Simulation summary

Compound & Space group & Case & Theory & Volume [Å³ per atom] & measured \\
\hline
NaGdF4 & P3 & - & r2SCAN+rVV10 & 12.3 & - \\
Ta2FeCo3Al2 & P-4m2 & - & r2SCAN & 12.9 & - \\
NaNCSe & R3m, no. 160 & - & PET-MAD-S 1.6 (machine-learned potential) & 21.8 & - \\
cubic BaF$_2$ & Fm$\bar{3}$m, no. 225 & external pressure of 8 GPa & PBEsol+D3 & 17.4 & BaF2 (Fm-3m) at ambient pressure: volume 19.86 Å³/atom (diffraction) \\
CaPb2As2 & R-3m & - & rev-vdW-DF2 & 28.8 & - \\
cubic BAs & F$\bar{4}$3m, no. 216 & - & r2SCAN & 13.7 & volume 13.63 Å³/atom (diffraction) \\
BPS$_4$ & P$\bar{4}$3n, no. 218 & - & r2SCANh & 23.3 & BPS4 (I222): volume 22.15 Å³/atom (diffraction) \\
zinc-blende GaAs & - & uniaxially strained by +1.2% along [110] & Tersoff (force field) & 22.7 & unstrained GaAs (F-43m): volume 22.59 Å³/atom (diffraction) \\
cubic SrF2 & Fm-3m & - & PBEsol & 16.0 & volume 15.54 Å³/atom (diffraction) \\
rock-salt SrO & - & (001) in-plane biaxial strain of -1% & PBEsol & 16.6 & unstrained SrO (Fm-3m): volume 17.18 Å³/atom (diffraction) \\
cubic NbC & - & uniaxially strained by +0.75% along [001] & LDA & 10.9 & unstrained NbC (Fm-3m): volume 11.16 Å³/atom (diffraction) \\
rutile TiO2 & P42/mnm & - & HSE06 & 10.3 & volume 10.41 Å³/atom (diffraction) \\
L12 Ni$_3$Si & - & uniaxially strained by +1.6% along [111] & PET-MAD-S 1.6 (machine-learned potential) & 10.5 & - \\
BaCu$_2$SeS & I4mm, no. 107 & - & r2SCAN & 20.3 & - \\
SrMgH$_4$ & Cmc2$_1$, no. 36 & - & HSE06 & 12.4 & - \\
RbAlF4 & P4/mbm & - & r2SCAN & 13.7 & volume 13.75 Å³/atom (diffraction) \\